DFT results

| Crystal | Symmetry | Case | expt. | Theory | Remark | Result |
|---|---|---|---|---|---|---|
| LuNi2B2C (lutetium nickel borocarbide) | I4/mmm | - | - | PBE | - | volume 10.6 Å³/atom |
| NaSe | P-62m | - | NaSe (Li2O2 type, P63/mmc): density = 3.35 g/cm³ | r2SCAN | - | density 3.27 g/cm³; energy above competing phases 17 meV/atom; cohesive energy 2.78 eV/atom |
| Ni3CuNa4O8 | C2/m | - | - | r²SCAN+U | - | density 4.84 g/cm³ |
| Ta2Hf2Sr2O11 | P-1 | compare: mixture | - | PBEsol | - | volume in PBEsol 12.53 Å³ per atom; formation energy in PBEsol -3.256 eV per atom |
| Zn2SSe | P3m1 | +1.6% biaxial strain in the (0001) plane | - | PBE | - | energy relative to the unstrained cell 3.872 meV/atom; mean in-plane stress, positive in tension 1.986 GPa |
| LiMgAs | F-43m | at 5 GPa | - | HSE03 | - | calculated band gap 1.72 eV |
| Mg3BN3 | P63/m | start: r²SCAN | - | G0W0@r²SCAN | - | least direct gap by G0W0 from r2SCAN 4.24 eV; excess of the least direct gap over the band gap by G0W0 from r2SCAN 0.58 eV |
| Tc (technetium) | Fm-3m | - | Tc (P63/mmc): volume = 14.30 Å³/atom (diffraction) | PBE | - | volume 14.4 Å³/atom |
| Re2Mo2W3C7 | C2 | - | - | PBE | - | density 13.77 g/cm³; energy above competing phases 18 meV/atom; cohesive energy 7.84 eV/atom; states at Fermi level 0.19 per eV per atom |
| Rh2O3(II)-type Fe2O3 | Pbcn | - | Fe2O3 (R-3c): Young's modulus = 228 GPa (298 K); Fe2O3 (hematite, R-3c): shear modulus = 91 GPa (298 K) | r²SCAN+U | - | shear modulus 96 GPa; Young's modulus 250 GPa |
| BiN2H6I3 | C2/m | - | - | HSE06+D3 | - | calculated band gap 1.08 eV |
| NbZn2OCl6 | C2/m | - | - | r²SCAN+rVV10 | - | calculated band gap 0.79 eV |
| WN (tungsten mononitride) | P63mc | (10-10) surface, 10.1 Å thick | - | PET-OMAD-S (machine-learned potential) | - | surface energy 1.26 J/m2 |
| Cu (copper) | - | under 4.5 GPa | - | revPBE | - | density of states within about 0.2 eV of the Fermi level 0.283 states/eV per atom; mean Fermi velocity 11.40 10⁵ m/s |
| NaMo3Se3 | P63/m | - | - | r2SCAN | - | density 6.08 g/cm³; energy above competing phases -39 meV/atom; cohesive energy 4.40 eV/atom |
| BaHgBO3 | C2/m | - | - | r²SCAN+rVV10 | - | lowest optical vibration at Γ 43 cm⁻¹; highest vibration at Γ, with the longitudinal shift 1345 cm⁻¹ |
| LiF5 | R3m | - | - | PBE | - | magnetic moment 0.00 μB/atom |
| Tl3CrCl5 | I4/mcm | - | - | r²SCAN+U+rVV10 | - | volume 27.6 Å³/atom |
| WNb3Hf2N6 | P3m1 | zirconium atom occupying a tungsten lattice site (Zr_W), 1 out of 4 | - | MACE-MPA-0 (machine-learned potential) | - | substitution energy -3.81 eV |
| Mo4Se5S3 | Cm | isolated sheet, layer number N = 1 | - | r²SCAN+D3(BJ) | doubtful | surface electron affinity 3.99 eV |
| villiaumite (sodium fluoride) | - | - | Poisson's ratio = 0.233 (298 K, adiabatic, Hill average of single-crystal elastic constants, ultrasonic), longitudinal speed of sound = 5.66 km/s (cubic, single crystal, 298 K), transverse speed of sound = 3.33 km/s (isotropic speed), Debye temperature = 492 K (NaCl structure, from elastic constants, near 0 K) | PBE | - | Poisson's ratio (Hill average) 0.231; longitudinal speed of sound in a polycrystal 5.622 km/s; transverse speed of sound in a polycrystal 3.323 km/s; elastic Debye temperature 464.7 K |
| Ga2CoMn | P42/mnm | - | - | r2SCAN | - | density 6.98 g/cm³; cohesive energy 3.57 eV/atom; states at Fermi level 0.34 per eV per atom |
| Si2AsPCl2 | Pm | - | - | r²SCAN+D4 | - | formation energy -0.67 eV/atom |
| Sr2WO5 | Pna21 | - | - | r2SCAN | - | density 6.63 g/cm³; energy above competing phases 4 meV/atom; cohesive energy 6.18 eV/atom |